We ran HSE on a C-for-O substitution (site 1 of 3) in high-pressure δ-V2O5 (5% C doping) and found that its a-axis length is 12.01 angstrom, its unit-cell edge length b is 4.671 angstrom, its unit cell dimension c is 5.361 angstrom, its average of the 2 shortest interatomic distances from the doping site is 1.937 angstrom and its relative change in volume per atom is 2.298 %. When Hg4MgS2Se3 (#160) ((0001) biaxial strain, ε = -2.25%) is calculated with r²SCAN, the a-axis length is 4.171 angstrom, the unit cell dimension c is 53.40 angstrom, the calculated density is 6.983 g/cm^3, the nearest-neighbor distance averaged over all atoms is 2.568 angstrom, the minimum distance from S to its nearest neighbors is 2.498 angstrom and the longest S–neighbour distance in the first coordination sphere is 2.569 angstrom. We ran r²SCAN on Cd4MgS2Se3 (#44) and found that its a-axis length is 4.238 angstrom, its unit-cell edge length b is 4.247 angstrom, its unit cell dimension c is 29.84 angstrom, its calculated density is 4.792 g/cm^3, its nearest-neighbor distance averaged over all atoms is 2.569 angstrom and its minimum distance from Cd to its nearest neighbors is 2.557 angstrom. When rhombohedral S (R-3) is calculated with HSE06+D3, the a-axis length is 10.92 angstrom, the unit cell dimension c is 4.537 angstrom, the calculated density is 2.046 g/cm^3, the nearest-neighbor distance averaged over all atoms is 2.044 angstrom, the minimum distance from S to its nearest neighbors is 2.044 angstrom and the longest S–neighbour distance in the first coordination sphere is 2.044 angstrom. In experiments on it, a = 10.818, c = 4.28 Å and the density is 2.14 g/cm³ (epsilon rhombohedral (S6 rings)). We ran HSE on tetragonal LaVO4 (I41/amd) and found that its a-axis length is 7.459 angstrom, its unit cell dimension c is 6.517 angstrom, its calculated density is 4.650 g/cm^3 and its nearest-neighbor distance averaged over all atoms is 1.832 angstrom. Experiment gives LaVO4 (I41/amd) a = 7.457, c = 6.548 Å (powder). When Mg4CeNdSi4 (I4/mmm) is calculated with GGA-PBEsol, the a-axis length is 5.920 angstrom, the unit cell dimension c is 11.57 angstrom, the calculated density is 4.047 g/cm^3, the nearest-neighbor distance averaged over all atoms is 2.637 angstrom, the minimum distance from Si to its nearest neighbors is 2.277 angstrom and the longest Si–neighbour distance in the first coordination sphere is 2.277 angstrom. When AlN (Fm-3m) (at 10 GPa) is calculated with r²SCAN, the a-axis length is 3.989 angstrom, the calculated density is 4.290 g/cm^3, the nearest-neighbor distance averaged over all atoms is 1.994 angstrom, the minimum distance from Al to its nearest neighbors is 1.994 angstrom, the longest Al–neighbour distance in the first coordination sphere is 1.994 angstrom and the relative volume variation is -3.308 %. Experimentally, AlN (P63mc) at ambient pressure has a density of 3.3 g/cm³ (ceramic, 99% purity). Experimentally, AlN (rock-salt, Fm-3m) at ambient pressure has a = 4.05 Å. We ran r²SCAN+rVV10 on cotunnite-type BaH2 and found that its a-axis length is 6.738 angstrom, its unit-cell edge length b is 4.133 angstrom and its unit cell dimension c is 7.821 angstrom. In the lab, it shows a = 6.792, b = 4.168, c = 7.858 Å (diffraction, on the paper's own axes). When W2BiCuO8 (#1) is calculated with GGA-PBEsol, the a-axis length is 5.020 angstrom, the unit-cell edge length b is 6.041 angstrom, the unit cell dimension c is 6.151 angstrom, the calculated density is 8.010 g/cm^3, the nearest-neighbor distance averaged over all atoms is 1.878 angstrom and the minimum distance from Bi to its nearest neighbors is 2.336 angstrom. Experiment gives it a = 6.074, b = 6.083, c = 5.006 Å (crystal structure determination, on the paper's own axes). When Ac2O3 (#164) is calculated with GGA-PBEsol, the a-axis length is 4.064 angstrom, the unit cell dimension c is 6.224 angstrom, the calculated density is 9.362 g/cm^3, the nearest-neighbor distance averaged over all atoms is 2.516 angstrom and the average distance from Ac to its 7 nearest neighbors is 2.603 angstrom. In the lab, Ac2O3 (P-3m1) shows a = 4.078 Å (hexagonal) and a density of 9.19 g/cm³ (printed as specific gravity). When Bi2InS4I (C2/m) (-1.5% biaxial strain in the (001) plane) is calculated with r²SCAN, the a-axis length is 12.53 angstrom, the unit-cell edge length b is 3.895 angstrom, the unit cell dimension c is 9.936 angstrom, the calculated density is 6.009 g/cm^3, the nearest-neighbor distance averaged over all atoms is 2.730 angstrom and the minimum distance from I to its nearest neighbors is 3.416 angstrom. When InPd (#221) is calculated with r²SCAN, the a-axis length is 3.272 angstrom, the calculated density is 10.49 g/cm^3, the nearest-neighbor distance averaged over all atoms is 2.833 angstrom and the average distance from Pd to its 8 nearest neighbors is 2.833 angstrom. When it is measured, a = 3.246 Å (CsCl type). When MoO3-II (-1.5% uniaxial strain parallel to [001]) is calculated with r²SCAN+rVV10, the a-axis length is 3.913 angstrom, the unit-cell edge length b is 3.683 angstrom, the unit cell dimension c is 6.970 angstrom, the calculated density is 4.896 g/cm^3, the nearest-neighbor distance averaged over all atoms is 1.755 angstrom and the minimum distance from O to its nearest neighbors is 1.670 angstrom. As measured, MoO3 (P21/m) has a = 3.954, b = 3.687, c = 7.095 Å (on the paper's own axes). As measured, unstrained MoO3 (molybdite, orthorhombic, Pnma) has a density of 4.692 g/cm³ (294 K). When an In-for-B substitution (site 3 of 3) in AlBN2 (#44) (25% In doping) is calculated with r²SCAN+D3(BJ), the a-axis length is 2.794 angstrom, the unit-cell edge length b is 22.08 angstrom, the unit cell dimension c is 4.951 angstrom, the average of the 3 shortest interatomic distances from the doping site is 2.078 angstrom and the relative change in volume per atom is -0.542 %. When P substituting for As (next to 6 Zr) in HfZrSbAs (P-3m1) (1 in 8) is calculated with r²SCAN, the a-axis length is 3.910 angstrom, the unit cell dimension c is 13.24 angstrom, the average of the 6 shortest interatomic distances from the doping site is 2.583 angstrom and the relative change in volume per atom is -0.572 %. We ran r²SCAN on Al2O3 (#160) and found that its a-axis length is 3.002 angstrom, its unit cell dimension c is 17.32 angstrom, its calculated density is 3.756 g/cm^3 and its nearest-neighbor distance averaged over all atoms is 1.863 angstrom. Experimentally, Al2O3 (α, R-3c) has a density of 3.97 g/cm³ (theoretical density). We ran HSE on CdMgS2 (#8) and found that its a-axis length is 13.54 angstrom, its unit-cell edge length b is 4.086 angstrom, its unit cell dimension c is 7.055 angstrom, its calculated density is 3.472 g/cm^3, its nearest-neighbor distance averaged over all atoms is 2.472 angstrom and its conventional unit cell angle β is 100.1 deg. We ran HSE on GaAl4PSb4 (Imm2) and found that its a-axis length is 4.264 angstrom, its unit-cell edge length b is 21.33 angstrom, its unit cell dimension c is 6.007 angstrom, its calculated density is 4.228 g/cm^3, its nearest-neighbor distance averaged over all atoms is 2.552 angstrom and its minimum atomic pair distance r_min is 2.384 angstrom. When Bi2I4O13 (#19) is calculated with rev-vdW-DF2, the a-axis length is 5.683 angstrom, the unit-cell edge length b is 12.367 angstrom and the unit cell dimension c is 16.932 angstrom. As measured, Bi2I4O13 (P212121) has a = 5.683, b = 12.394, c = 16.849 Å (163 K, diffraction, on the paper's own axes). When Sr2RuRhSi2 (P-4m2) is calculated with GGA-PBEsol, the a-axis length is 4.175 angstrom, the unit cell dimension c is 7.735 angstrom, the calculated density is 5.363 g/cm^3 and the nearest-neighbor distance averaged over all atoms is 2.660 angstrom. We ran r²SCAN on Bi5SbWO12 (#1) ((010) biaxial strain, ε = +4.5%) and found that its a-axis length is 7.054 angstrom, its unit-cell edge length b is 6.687 angstrom, its unit cell dimension c is 7.190 angstrom, its calculated density is 8.150 g/cm^3, its nearest-neighbor distance averaged over all atoms is 2.024 angstrom and its minimum distance from Bi to its nearest neighbors is 2.100 angstrom. When Lu substituting for Ru in RuAl2 (Fddd) (1 in 8) is calculated with r²SCAN, the a-axis length is 4.805 angstrom, the unit-cell edge length b is 8.151 angstrom, the unit cell dimension c is 8.864 angstrom, the average of the 10 shortest interatomic distances from the doping site is 2.797 angstrom and the relative change in volume per atom is 5.249 %. When Cr7Mo (#139) ((001) biaxial strain, ε = +2%) is calculated with r²SCAN, the a-axis length is 4.149 angstrom, the unit cell dimension c is 11.39 angstrom, the calculated density is 7.785 g/cm^3, the nearest-neighbor distance averaged over all atoms is 2.501 angstrom, the minimum distance from Mo to its nearest neighbors is 2.535 angstrom and the longest Mo–neighbour distance in the first coordination sphere is 2.535 angstrom. We ran r²SCAN+D3(BJ) on MoCu2Br6 (#148) and found that its a-axis length is 6.567 angstrom, its unit cell dimension c is 18.52 angstrom, its calculated density is 5.061 g/cm^3, its nearest-neighbor distance averaged over all atoms is 2.366 angstrom and its avg. interlayer spacing is 6.172 angstrom.